Computed values

cobalt diarsenide (No. 14), arsenic vacancy ($\mathrm{V_{As}}$), 4e position (0.16, 0.13, 0.83), grown under conditions most conducive to this defect
functional: r²SCAN with HSE06 band edges
remark: further charges may be stable
defect formation energy at the valence band maximum (q = 0): 2.54 eV
defect formation energy at the valence band maximum (q = -1): 2.54 eV
defect formation energy at the valence band maximum (q = -2): 2.98 eV

YbCrF$_{5}$ (No. 15)
functional: r²SCAN+U
5d orbital population per Yb atom (occupied states): 0.7
band center ε_5d − E$_{F}$ of occupied Yb states: -7.35 eV
4f orbital population per Yb atom (occupied states): 13.5
band center ε_4f − E$_{F}$ of occupied Yb states: -0.97 eV
3d orbital population per Cr atom (occupied states): 4.0
band center ε_3d − E$_{F}$ of occupied Cr states: -4.01 eV

LaZnSi (P63/mmc)
functional: optB86b-vdW
lowest zone-center optical phonon frequency (negative if imaginary): 92.62 cm-1

orthorhombic benzene (C$_{6}$H$_{6}$)
functional: MVS
computed bandgap energy: 5.0 eV
lab value: optical gap 4.7 eV (lowest singlet exciton)

Sc4TaCd5 (P4/mmm)
functional: optB88-vdW
density of states within about 0.2 eV of the Fermi energy: 1.001 states/eV per atom

potassium cyanamide (No. 12)
functional: derived from HSE06, and from the study of self-trapping (r²SCAN, with the carrier's self-interaction removed)
computed band-gap energy reduced by the depth of the small hole polaron level: 3.28 eV

SrRhAl$_{6}$ (No. 123)
functional: DFT (r2SCAN)
Sr-site V$_{zz}$: 4.45 ×10²¹ V/m²
electric field gradient asymmetry η at the strontium nucleus: 0.00
magnitude of the Sr quadrupole coupling constant: 32.8 MHz
highest zero-field quadrupole resonance frequency of the Sr nuclei: 5.47 MHz
Rh-site V$_{zz}$: 1.75 ×10²¹ V/m²
electric field gradient asymmetry η at the rhodium nucleus: 0.00

ZrRhIrSn (No. 119)
functional: DFT (r2SCAN)
remark: metallic, and in good metals electrons carry most of the heat
Pugh's ratio B/G: 2.62
longitudinal elastic wave velocity (v$_{l}$): 4.98 km s⁻¹
shear-wave speed c$_{s}$: 2.51 km s⁻¹
v$_{m}$: 2.81 km s⁻¹
T$_{D}$: 325 K
amorphous limit of the lattice thermal conductivity: 0.84 W/m-K

Cs$_{2}$BiVO$_{6}$ (No. 62), temperature: 300
functional: Boltzmann equation in r²SCAN
mean fractional phonon linewidth at room temperature from r²SCAN Boltzmann transport calculations: 5.44 %
fractional contribution of intermode tunnelling to κ$_{ph}$ at room temperature from the phonon Boltzmann equation in r2SCAN: 24.61 %

C11b TaNi$_{2}$ (001)/chalcopyrite-type CuPN$_{2}$ (101)
functional: r²SCAN+rVV10
d$_{min}$ (film–substrate): 1.99 Å
interface dipole barrier: 0.32 eV

Ca$_{3}$Hg (No. 62)
functional: DFT (r2SCAN)
nearest-neighbour bond length d(Ca–Hg): 3.12 Å

C$_{12}$H$_{15}$NOS (No. 2)
functional: r²SCAN+rVV10
O-site V$_{zz}$: -15.4 ×10²¹ V/m²
electric field gradient asymmetry η at the oxygen nucleus: 0.15
magnitude of the O quadrupole coupling constant: 9.54 MHz
highest zero-field quadrupole resonance frequency of the O nuclei: 2.85 MHz
N-site V$_{zz}$: -6.36 ×10²¹ V/m²
electric field gradient asymmetry η at the nitrogen nucleus: 0.61